Simulation summary

r²SCAN gives Np1 O6 Sr1 Tm1 (space group P3̄1c, trigonal) a volume of 16 Å³ per atom.
MACE-MPA-0 (machine-learned potential) gives I4 Pb1 Rb2 (space group C2/m, monoclinic) a volume of 48 Å³ per atom.
r²SCAN+rVV10 gives Ga1 Gd1 In6 Se20 (space group P1, triclinic) a volume of 28 Å³ per atom.
r²SCAN gives Ir1 Sc4 Zn3 (space group P4/mmm, tetragonal) a volume of 18 Å³ per atom.
r²SCAN+rVV10 predicts that GePS (space group Pnna) has a volume of 22 Å³ per atom.
r²SCAN+rVV10 gives C₁₄H₂₄N₆O₁₂S₂Zn (space group P1̄, triclinic) a volume of 9 Å³ per atom.
r²SCAN predicts that Au2 In3 Sr3 (space group Cmcm, orthorhombic) has a volume of 29 Å³ per atom.
HSE12 predicts that Bi1 La2 Te2 Y1 (space group Imm2, orthorhombic) (-1.2% [001] uniaxial strain) has a volume of 33 Å³ per atom.
r²SCAN predicts that FeAl₃ (iron trialuminide) (space group Cmcm, orthorhombic) has a volume of 14 Å³ per atom.
HSE gives Ba1 O6 Sn1 W1 (space group P312, trigonal) a volume of 16 Å³ per atom.
GGA-PBEsol predicts that InBi (indium bismuthide) (space group P4/nmm, tetragonal) (+3% isotropic strain within the (100) plane) has a volume of 30 Å³ per atom. Measurements on unstrained InBi (P4/nmm) find a volume of 29.88 Å³/atom (diffraction).
r²SCAN+rVV10 gives P2 Rb3 S8 Sm1 (space group P2₁, monoclinic) a volume of 26 Å³ per atom.
r²SCAN+rVV10 gives Sn2TeSe (space group P21) a volume of 30 Å³ per atom.
r²SCAN predicts that C4 La4 O3 S1 (space group Cm, monoclinic) has a volume of 19 Å³ per atom.
r²SCAN+D3(BJ) gives Mg2VI6 (space group P-31m) a volume of 34 Å³ per atom.
BEEF-vdW gives Pt4 Sn1 Sr1 (space group F4̄3m, cubic) a volume of 20 Å³ per atom.
LAK gives Cr2 Ti3 (space group R3̄m, rhombohedral) a volume of 15 Å³ per atom.
r²SCAN+rVV10 predicts that La5AuS4 (space group C2/m) has a volume of 26 Å³ per atom.
CHGNet 0.3.0 (machine-learned potential) gives Sr3Ca3HfO8 (space group C2/m) (-1% uniaxial strain along [001]) a volume of 16 Å³ per atom.
r²SCAN+rVV10 predicts that BaGe₄O₉ (barium tetragermanate) (space group P321, trigonal) (-1.6% isotropic strain within the (112̄0) plane) has a volume of 13 Å³ per atom. When unstrained BaGe4O9 (P3) is measured, the volume is 13.17 Å³/atom (diffraction).
r²SCAN predicts that GdRu2 (space group P63/mmc) has a volume of 18 Å³ per atom.
GGA-PBEsol predicts that Ge1 Li2 Pb1 S4 (space group I4̄2m, tetragonal) (+1.2% [001] uniaxial strain) has a volume of 20 Å³ per atom.
r²SCAN+rVV10 predicts that CaLa7Si8Te24 (space group R3) has a volume of 35 Å³ per atom.
r²SCAN+rVV10 gives K1 Te6 Th2 Tl3 (space group C2/m, monoclinic) a volume of 37 Å³ per atom.